| compound | symmetry | case | method | electronic heat capacity coefficient γ [mJ/(mol K²)] | observed |
|---|---|---|---|---|---|
| Al2Ir2FeMnNb2 | P-4m2, #115 | under biaxial strain of -0.75% in the (001) plane | PBEsol+DMFT | 29.000 | - |
| Mo2TaTiGe2 | P4mm, #99 | - | PBEsol+DMFT | 11.190 | - |
| Pd | - | - | PBEsol+DMFT | 6.929 | Sommerfeld coefficient 9.4 mJ/(mol K²) |
| MoV2Se6 | P1, #1 | ordered variant in Cm | PBEsol+DMFT | 9.603 | - |
| NiPt4Co | P4/mmm, #123 | [100] axis strained uniaxially by +2.25% | PBEsol+DMFT | 70.98 | - |
| B20 MnSi | - | under 15 GPa pressure | PBEsol+DMFT | 8.800 | MnSi (B20, P213) at ambient pressure: Sommerfeld coefficient 36 mJ/(mol K²) (helical magnetic state) |
| TiRu3 | Pm-3m | - | PBEsol+DMFT | 12.704 | - |
| Ni3IrCa2P4 | P-4m2, #115 | under 4 GPa pressure | PBEsol+DMFT | 15.44 | - |
| RhPtSi | F-43m, #216 | - | PBEsol+DMFT | 2.376 | - |
| D019 InNi3 | - | under 4 GPa pressure | PBEsol+DMFT | 26.568 | InNi3 (P63/mmc): Sommerfeld coefficient 51.6 mJ/(mol K²) (with the phonons' share taken from Ni₃Sn, at a low temperature, from the heat capacity, on a sintered polycrystal) |
| ordered Ta0.5Nb0.5PtS3Se | Cm, #8 | - | PBEsol+DMFT | 7.392 | - |
| MgTi2O4 | Fd-3m | -2.4% uniaxial strain along [111] | PBEsol+DMFT | 23.681 | - |
| Ni2FeMgC | P4/mmm, #123 | under uniaxial strain of -1.5% in the [100] direction, other dimensions fixed | PBEsol+DMFT | 6.810 | - |
| CoIr2Fe | Pmmn, #59 | - | PBEsol+DMFT | 34.404 | - |
| ordered NiGeS0.5Te1.5 | R3m, #160 | - | PBEsol+DMFT | 5.384 | - |
| Al2Co2Ti | R3m, #160 | - | PBEsol+DMFT | 24.450 | - |
| NbCdCl4 | C2/m | - | PBEsol+DMFT | 4.842 | - |
| Al6RhIrW4 | P-3m1, #164 | - | PBEsol+DMFT | 15.37 | - |
| ordered HfIrCoIn0.5Ga0.5 | P-4m2, #115 | - | PBEsol+DMFT | 12.248 | - |
| Ti2FeAuCo2Al2 | P-4m2 | +1.5% biaxial strain in the (001) plane | PBEsol+DMFT | 29.720 | - |
| Al3Cu2NiHfSc2 | Amm2, #38 | - | PBEsol+DMFT | 12.762 | - |
| Ir2Ru4Sc3Hf3 | P4/mmm, #123 | - | PBEsol+DMFT | 7.40 | - |
| Cr2GaC | C2/m | - | PBEsol+DMFT | 18.684 | Cr2GaC (Cr2AlC type, P63/mmc): Sommerfeld coefficient 20.248 mJ/(mol K²) (specific heat) |
| SnNiRhLaAs | P4/nmm, #129 | - | PBEsol+DMFT | 7.455 | - |
| NiPtBa2Sb2 | P-6m2, #187 | - | PBEsol+DMFT | 39.276 | - |
| CoIr6Ru5 | Immm, #71 | - | PBEsol+DMFT | 36.89 | - |
| GaAl3Ni3 | R-3m, #166 | - | PBEsol+DMFT | 7.567 | - |
| VP4 | C2/c | - | PBEsol+DMFT | 8.735 | - |
| TiNiCo5 | P4/mmm | on the lattice of TiNiPt5 | PBEsol+DMFT | 403.48 | - |
| TiCu2Al4 | R-3m | on the lattice of TiPt2Al4 | PBEsol+DMFT | 6.874 | - |
| TiTe3Se | Ama2, #40 | - | PBEsol+DMFT | 4.570 | - |
| InNi2Pt3 | P4/mmm, #123 | - | PBEsol+DMFT | 45.810 | - |